Computed values

- CdS(112̄0) (P6₃mc)/LiC(112) (Immm) heterostructure: r²SCAN+rVV10 with HSE06 band edges valence band offset ΔEv (positive if lower in LiC) 1.69 eV, conduction band offset ΔEc (positive if lower in LiC) -0.760 eV
- Sc₀.₇₅Y₀.₂₅B₁₂ (Fm3̄m, cubic), random substitutional alloy: r2SCAN meta-GGA heat of mixing 0.6 meV per atom, alloy interaction parameter 0.039 eV per shared site, theoretical density 3.02 g/cm3, relative excess volume V^E/V_Vegard 0.0 %
- LiCrHfSe₄ (P2/m, monoclinic): r2SCAN meta-GGA average atomic basin volume of lithium from Bader analysis 3.8 Å3, average atomic basin volume of chromium from Bader analysis 10.8 Å3, average atomic basin volume of hafnium from Bader analysis 13.0 Å3, average atomic basin volume of selenium from Bader analysis 31.9 Å3
- pyrite-type SiP₂ (Pa3̄, cubic): optB86b-vdW calculated bandgap 0.00 eV; vs experimental value: SiP2 (phase not stated): band gap 2.0 eV
- gamma-Ti₃O₅ (C2/c, monoclinic), (001) surface plane, terminated by a half layer of Ti over O, O, Ti and O: r2SCAN meta-GGA outward shift δz of outer Ti atoms with respect to mid-slab -0.27 Å
- Ba2HoNbO6 (Fm-3m): DD-r²SCANH (remark: 4f levels left out) calculated bandgap 5.37 eV
- AgAuI₂Cl₂ (C2/c, monoclinic): r²SCAN + SOC r2SCAN+SOC band gap 0.81 eV
- Ba₃Ca₂Si₂N₆ (C2/c, monoclinic): HSE06 hybrid DFT calculated bandgap 2.63 eV
- Na₅Hf₂F₁₃ (C2/m, monoclinic): r2SCAN meta-GGA shear modulus 24 GPa, E-modulus 63 GPa
- Pt₅Zn₃ (Cmmm, orthorhombic): r2SCAN meta-GGA elastic constant C44 105 GPa, elastic constant C55 86.3 GPa, elastic constant C66 93.9 GPa
- Sr9Sn3N2 (P-3m1), (0001) surface: r2SCAN meta-GGA surface energy σ 0.51 J m-2
- BaAlBO3F2 (P63/m): HSE06+BSE binding energy of the first direct exciton 1.578 eV, real part of the complex refractive index at 589 nm with excitonic effects 1.711
- CsSrAlSe₃ (Cmcm, orthorhombic): r²SCAN+rVV10 hole effective mass along the a axis 0.40 m_e, hole eff. mass (b direction) 7.8 m_e, hole effective mass along c 8.8 m_e
- YScO2S (P4mm): HSE06 hybrid DFT calculated bandgap 4.40 eV
- cubic ZrAl₃, external pressure of 6 GPa: HSE06 hybrid DFT lowest zone-center optical phonon frequency (negative if imaginary) 236.9 cm-1
- Na₂TeF₆ (P3̄1m, trigonal): GGA-PBEsol (remark: without LO-TO splitting) highest optical phonon frequency at Γ 509 cm-1
- La4Se2Cl3 (P-3m1): r²SCAN+rVV10 volume per atom 28.0 Å^3/atom
- In₂S (P31m, trigonal), free carriers (electrons): r²SCAN + SOC (remark: The undoped crystal's own electrons and holes change the coefficient by 10 μV/K or more up to 10²⁰ per cm³ at 300 K, up to 10²⁰ at 600 K and up to 10²¹ at 900 K, and the second set's often at heavier doping and lower temperature too. Those values, of which some even have their sign reversed, hang on the overlap, and on giving electrons and holes the same relaxation time. r2SCAN can close a real gap. HSE06 gives these bands no gap) thermopower at 600 K for a doping level of 1e+18 cm⁻³ 54 μV K⁻¹, thermopower at 600 K for a doping level of 1e+19 cm⁻³ 53 μV K⁻¹, thermopower at 600 K for a doping level of 1e+20 cm⁻³ 39 μV K⁻¹, thermopower at 600 K for a doping level of 1e+21 cm⁻³ -69 μV K⁻¹
- Gd3GaO (Pm-3m), (110) surface: r²SCAN+rVV10 work function Φ 2.93 eV
- Ca₃Ni₄Si₄ (Immm, orthorhombic), (103) surface plane, nonmagnetic calculation: r2SCAN meta-GGA surface energy σ 1.19 J m-2
- MgIn₂Se₂I₂ (R3̄m, rhombohedral): HSE06 hybrid DFT calculated smallest direct gap 1.75 eV
- Cl (Cmce, orthorhombic): r²SCAN+rVV10 volume per atom 25.6 Å^3/atom; vs experimental value: volume 27.89 Å³/atom (55 K, diffraction)
- Y2HfO5 (C2/c): r2SCAN meta-GGA dE_g/dP 15.0 meV/GPa, calculated volume deformation potential of the band gap aV -2.25 eV, calculated change in the smallest direct energy gap per unit volumetric strain -2.04 eV, K 151 GPa
- In₃Al₂AsSb₄ (R3m, rhombohedral): SevenNet-0 (machine-learned potential) lowest zone-center optical phonon frequency (negative if imaginary) 25.78 cm-1